Within PBEsol, a (100)-oriented tetragonal ZrPS surface [#129] (7.1 Å thick film) is found to have a calculated bandgap energy of 0.00 eV. Within HSE06, tetragonal BaMgPt2Sn [#119] is found to have a calculated bandgap energy of 0.00 eV. Within HISS+SOC, NbRuIr [P63/mmc] is found to have a calculated bandgap energy of 0.00 eV. a (110)-oriented half-Heusler HoPdBi surface (4.7 Å thick film) was studied in PBEsol, where its calculated bandgap energy equals 0.00 eV. K2MgZnAs2 [Ibam] (start: r²SCAN) was studied in GW (G₀W₀@r2SCAN), where its calculated bandgap energy equals 1.98 eV. Within r2SCAN, monoclinic ScNb5C5 [#12] is found to have a calculated bandgap energy of 0.00 eV. Within HSE06, defect chalcopyrite mercury indium selenide is found to have a calculated bandgap energy of 1.45 eV. Experimentally, HgIn2Se4 (I-4) has a band gap of 1.45 eV. Within r2SCAN, VPd8Cu2 [C2/m] is found to have a calculated bandgap energy of 0.00 eV. Within r2SCAN, Na3Cr3NbS8 [R-3m] is found to have a calculated bandgap energy of 0.00 eV. Within HSE12, L12 ZrPt3 [#221] is found to have a calculated bandgap energy of 0.00 eV. tetragonal Rb5AuI4 [#139] was studied in HSE06, where its calculated bandgap energy equals 3.52 eV. Within r2SCAN, triclinic Cu2ZnSnSeS3 [#1] is found to have a calculated bandgap energy of 0.35 eV. The (10-10) surface of LaAgAl4Ge2 [R-3m] (6.1 Å film) was studied in HISS, where its calculated bandgap energy equals 0.00 eV. tetragonal CaAuZn2Ga [#107] was studied in rSCAN, where its calculated bandgap energy equals 0.00 eV. Within HSE06, triclinic KLiHg2F8 [#2] is found to have a calculated bandgap energy of 2.30 eV. Mg3CdS4 [P-43m] (-0.75% uniaxial strain along [001]) was studied in PBEsol, where its calculated bandgap energy equals 2.60 eV. Within DD-r2SCANH, rhombohedral CsCl3 [#166] is found to have a calculated bandgap energy of 6.53 eV. Within HSE06, orthorhombic Li2PtS2 [#71] is found to have a calculated bandgap energy of 1.66 eV. Within HISS, a (110) film of Ta2WCu (about 9 Å thick, with Rh for the outermost Cu) is found to have a calculated bandgap energy of 0.00 eV. Within HSE06+D3(BJ), monoclinic InBiS [#12] is found to have a calculated bandgap energy of 0.80 eV. Within r2SCAN, Ti4InPbN2 [P-6m2] (-2.4% biaxial strain in the (0001) plane) is found to have a calculated bandgap energy of 0.00 eV. hexagonal SrAs [#187] was studied in r2SCAN+rVV10, where its calculated bandgap energy equals 0.19 eV. Within optB88-vdW+U+SOC, tetragonal Gd2VAsO8 [#119] ((1,1) superlattice) is found to have a calculated bandgap energy of 3.76 eV. Within r2SCAN, orthorhombic LiSm2Rh2 [#71] (remark: 4f levels left out) is found to have a calculated bandgap energy of 0.00 eV.